Simulation summary

ScGaO3 (C2/c, monoclinic), at 300 kelvin by r²SCAN => lattice thermal conductivity 15 W/m-K, lattice thermal conductivity κ_pure of isotopically pure material 15 W/m-K, polycrystalline lattice thermal conductivity (100 nm grain size) 7.8 W/m-K, lattice thermal diffusivity 5.7 mm²/s, volumetric specific heat at constant volume 2.63 MJ/(m³ K), heat-capacity-weighted mean anharmonic linewidth relative to frequency (%) 1.1
Zr5Pb3S (P6_3/mcm, hexagonal), Al in dilute solid solution by r²SCAN (remark: it replaces Pb) => dissolution energy at saturation -0.13 eV, solute misfit volume -6.2 Å³ per solute atom
KGaPH (P3m1) by r2SCAN shifted to the HSE06 gap => refractive index n (λ → ∞) 2.41, high-frequency dielectric constant 5.81, refractive index at 589 nm 2.61, optical birefringence (λ → ∞) 0.342, Δn(589 nm) 0.461, Abbe no. 8.2
FrSi(P2O7)F (P2_1, monoclinic) by r²SCAN => mean atoms-in-molecules (AIM) charge on Fr 0.95 e, mean atoms-in-molecules (AIM) charge on Si 3.39 e, mean atoms-in-molecules (AIM) charge on P 3.90 e, mean atoms-in-molecules (AIM) charge on O -1.61 e, mean atoms-in-molecules (AIM) charge on F -0.88 e
NpH3 (Cmc2_1, orthorhombic) by r²SCAN => Np 6d PDOS per atom integrated over occupied states 2.0, mean energy of the filled neptunium 6d states measured from the valence band edge -3.91 eV, Np 5f PDOS per atom integrated over occupied states 4.2, mean energy of the filled neptunium 5f states measured from the valence band edge -0.36 eV, H 1s PDOS per atom integrated over occupied states 1.0, mean energy of the filled hydrogen 1s states measured from the valence band edge -3.88 eV
ordered ZnSnAs1.5P0.5 (C2, monoclinic) by HSE06 + SOC => Seebeck coefficient along the most conductive principal axis at 600 K without doping -478 μV/K, Seebeck coefficient along the most conductive principal axis at 900 K without doping -311 μV/K, intrinsic thermopower along the second most conductive direction at 600 K -549 μV/K, intrinsic thermopower along the second most conductive direction at 900 K -351 μV/K, 600 K undoped thermopower along the axis of third-highest σ -613 μV/K, 900 K undoped thermopower along the axis of third-highest σ -387 μV/K
As2TeS2(0 1 0) surface (Cm, monoclinic) by r2SCAN+rVV10 (remark: perhaps lowered by a distortion) => specific surface energy 0.48 J/m2
K6Si2O7 (P2_1/c, monoclinic) by r²SCAN => average on-site harmonic force constant for potassium 49 N/m, average on-site harmonic force constant for silicon 716 N/m, average on-site harmonic force constant for oxygen 249 N/m
BaSn2Bi (Cmcm, orthorhombic) by r2SCAN+rVV10 => reflectance at 450 nm 54 %, reflectance at 550 nm 55 %, reflectance at 633 nm 55 %, reflectance at 650 nm 54 %
Li4NH (I41/a) by r²SCAN (remark: without LO-TO splitting) => ω_max(Γ) 904 1/cm; vs experiment: highest zone-centre phonon 775 cm⁻¹ (powder, Raman spectroscopy)
HfPt4Cu3 (I4/mmm) by r²SCAN => small-sphere absorption in water over the 400–700 nm range 11 μm²/μm³, small-sphere absorption in water over the 700–1350 nm range 5.1 μm²/μm³
VSnSSe3 (Cm) by rVV10 (remark: doubtful: it relaxed to a cell whose proportions differ from the given one's by over 8%) => density of states within about 0.2 eV of the Fermi energy 0.562 states/eV per atom, spin polarization near EF 72.58 %, Hill shear modulus 13.98 GPa, Young's modulus (Voigt–Reuss–Hill average) 36.82 GPa, maximum spin magnetic moment on a single atom 1.248 μ_B, VRH Poisson's ratio 0.317
SrMg30TiO32 (P4/mmm, tetragonal) by r2SCAN+U => ab-plane effective electron mass 0.37 mₑ, electron mass parallel to the c-axis 0.36 mₑ
Ba2Rh3O9 (I23) by r²SCAN => volume per atom 14.8 Å3/atom
La6FeSn2 (Fm-3m, cubic) by r²SCAN => volume per atom 30.9 Å3/atom
Ba4RhAu (C2/m, monoclinic) by HSE => calculated VBM–CBM gap 0.00 eV
Rh5Sb (Cmmm, orthorhombic) by r²SCAN => closest Rh–Rh contact distance 2.67 Å, closest Rh–Sb contact distance 2.74 Å
Hf(0001) on GaPO4(01−12) (berlinite structure) by r2SCAN+rVV10 => interface distance d_int 1.18 Å
AgPdPtO4 (Imma, orthorhombic) by r²SCAN => formation energy relative to the convex hull 70 meV per atom, E_coh 3.90 eV per atom, ρ 8.70 g/cc, formation energy per atom including spin-orbit coupling -0.482 eV per atom
Ag2ZnGeTe4 (I-42m, tetragonal), neutral antisite Zn on the Ge sublattice, calculated in a cell of 32 atoms by r²SCAN => density of states within about 0.4 eV of the Fermi energy 0.337 states/eV per atom
ScInS2 (R3m), electrons by HSE06 + SOC => thermopower S with 1e+18 carriers/cm³ at 900 K -428 μV/K, thermopower S with 1e+19 carriers/cm³ at 900 K -527 μV/K, thermopower S with 1e+20 carriers/cm³ at 900 K -338 μV/K, thermopower S with 1e+21 carriers/cm³ at 900 K -164 μV/K
CsCuAmS3 (Cmcm, orthorhombic) by HSE => calculated VBM–CBM gap 0.00 eV
WAl12 (Im-3, cubic) by r²SCAN => bulk elastic modulus 97 GPa
Mg8Pd2Sn3 (Cmmm, orthorhombic) by r²SCAN => density of states at the Fermi level 0.29 per eV per atom